## Cr₂Fe₂O₉ in C2/m
r2SCAN+U results
theoretical density: 2.26 g/cm³

## PbRh₆MgB in F-43m
a learned potential, quasi-harmonic to first order, on a structure that the potential relaxed and DFT didn't results
average linear thermal expansion coefficient at 300 K (machine-learning potential): 8.8 10⁻⁶/K
mean linear thermal expansion coefficient from 300 to 1000 K predicted by a machine-learning potential: 9.4 10⁻⁶/K
Grüneisen γ (300 K, ML potential): 2.00
MLIP-predicted isochoric thermal pressure coefficient at 300 K: 5.28 MPa/K
linear thermal expansion coefficient along the a axis at 300 K from a machine-learning potential: 8.8 10⁻⁶/K
linear thermal expansion coefficient along the b axis at 300 K from a machine-learned potential: 8.8 10⁻⁶/K

## Cu₂RuNi in I4/mmm
DFT-PBE results
mean atomic volume: 12.4 Å³ per atom

## CaSeO4·2H2O in C2/c
a hybrid's calculation of manganese's light (HSE06 ΔSCF on r2SCAN+U's structure, scaled to measurement) results
Mn²⁺ emission energy: 1.98 eV

## SnZrLa in I4/mmm
r2SCAN+rVV10 results
max. atomic moment: 0.70 μB
net magnetization: 0.24 T
magnitude of the spin polarisation P at the Fermi energy: 17 %
energetic preference for ferromagnetism over the lowest-lying alternative ordering: 61 meV per magnetic atom

## Au₂Ba₂SiAs in P-6m2
DFT-r2SCAN results
theoretical density: 7.77 g/cm³
energy relative to the most stable decomposition products: 33 meV atom⁻¹
crystal binding energy relative to isolated atoms: 3.94 eV/atom
D(EF): 0.50 per eV per atom

## K2Ni3Te4 in Fmmm
DFT-PBE results
magnetic moment per atom: 0.00 Bohr magnetons per atom

## Fr3NiCl5 in Cmcm
r2SCAN+U results
theoretical min. direct gap: 3.22 eV

## Mg₅BaSb₄ in Pmmn, nonmagnetic calculation
r2SCAN+rVV10 results
theoretical density: 4.15 g/cm³
crystal binding energy relative to isolated atoms: 2.94 eV/atom

## 1T-TiLiS₂, +1.6% biaxial strain parallel to (11-20)
DFT-r2SCAN results
density of states within about 0.2 eV of the Fermi energy: 0.549 states/eV per atom
mean magnitude of the group velocity on the Fermi surface: 3.491 10⁵ m/s
free-carrier plasma energy averaged over all directions: 3.646 eV
bulk resistivity × MFP, directional mean: 15.11 10⁻¹⁶ Ω m²
E_strain: 3.871 meV atom⁻¹
average of the two in-plane principal stresses (tension taken as positive): 2.347 GPa

## TiF₂ in Fm-3m
DFT-PBEsol results
lowest optical phonon frequency at Γ (imaginary shown as negative): 310.6 cm^-1

## Nb₂CoO₆ in P4₂/mnm
r2SCAN+U results
max. atomic moment: 2.62 μB
net magnetization: 0.00 T
energetic preference for ferromagnetism over the lowest-lying alternative ordering: -3 meV per magnetic atom

## Ni₂Zr₃Sc in Cmmm
DFT-r2SCAN results
remark: the magnetic order is undecided
magnetic moment per atom: 0.10 Bohr magnetons per atom

## BaGdPt2 in Pmmn
DFT-r2SCAN results
mean atomic volume: 26.3 Å³ per atom

## SrGeB₂O₆ in R-3c, nonmagnetic calculation
DFT-r2SCAN results
mean atomic volume: 10.8 Å³ per atom

## cubic BAs
PBE0 results
theoretical E_gap: 2.61 eV
expt.: band gap 1.82 eV (cubic (zinc blende), single crystal, 300 K, UV-visible absorption)